{"compound": "Zr-Ir-Zn compound ZrIr2Zn", "space_group": "P4/mmm", "system": "biaxial ε_∥ = +0.75%, (110) plane", "method": "PET-OMat-S (machine-learned potential)", "lowest Γ-point phonon frequency excluding acoustic modes (imaginary reported as negative) [1/cm]": 112.7}
{"compound": "Fe6BN2", "space_group": "P-31m", "system": "pressure: 15 GPa", "method": "r²SCAN", "average DOS within approximately ±0.2 eV of the Fermi level [states/eV per atom]": 0.535, "electron spin polarization in an energy window around E_F [%]": -32.76, "largest local magnetic moment (spin contribution) [μ_B]": 2.542}
{"compound": "silver vanadium fluoride (Ag6VF12)", "space_group": "R-3", "system": "(11-20) face, Ag-terminated, with F and AgF beneath", "method": "r²SCAN", "WF [eV]": 6.19}
{"compound": "Y-Mg-Ag-Cd compound YMgAgCd", "space_group": "F-43m", "method": "r²SCAN", "orbital-resolved DOS at E_F for Y 4d (eV⁻¹ per Y atom)": 1.10, "orbital-resolved DOS at E_F for Ag 4d (eV⁻¹ per Ag atom)": 0.053, "orbital-resolved DOS at E_F for Cd 4d (eV⁻¹ per Cd atom)": 0.011}
{"compound": "Ag3Sb3O6(PO4)2", "space_group": "P21/c", "method": "r²SCAN", "valence-band separation E_v1 − E_v2 [eV]": 0.00}
{"compound": "LaNiRhP2", "space_group": "P4/nmm", "method": "r²SCAN", "shear modulus [GPa]": 80.0, "E [GPa]": 204, "Poisson ratio": 0.27, "mass per unit volume [g/cm³]": 7.51, "bulk modulus −V(∂P/∂V) [GPa]": 151, "A_U": 0.26}
{"compound": "Sb2Te2S", "space_group": "C2/m", "method": "LDA", "theoretical band gap [eV]": 0.00}
{"compound": "Gd-Os compound GdOs2", "space_group": "P63/mmc", "system": "(10-10) face, 13.7 Å thick", "method": "r²SCAN", "average DOS within approximately ±0.2 eV of the Fermi level [states/eV per atom]": 0.877, "electron spin polarization in an energy window around E_F [%]": 16.64, "largest local magnetic moment (spin contribution) [μ_B]": 7.248}
{"compound": "C14H8S2", "space_group": "P21/c", "method": "PET-OMAD-S+D3(BJ) (machine-learned potential)", "average volume per atom [A^3/atom]": 10.3, "experimental value": "volume 11.53 Å³/atom (293 K, diffraction)"}
{"compound": "zirconium tantalum germanide (ZrTa3Ge2)", "space_group": "Fmm2", "method": "HSE06", "average DOS within approximately ±0.2 eV of the Fermi level [states/eV per atom]": 0.448}
{"compound": "tungsten telluride (WTe3)", "space_group": "Cmcm", "system": "+1.8% [001]/[100] shear strain", "method": "r²SCAN", "theoretical band gap [eV]": 0.00}
{"compound": "Sr-In-Sn compound Sr3In3Sn2", "space_group": "Cmcm", "method": "r²SCAN", "ρλ along the worst axis [×10⁻¹⁶ Ω m²]": 97.1}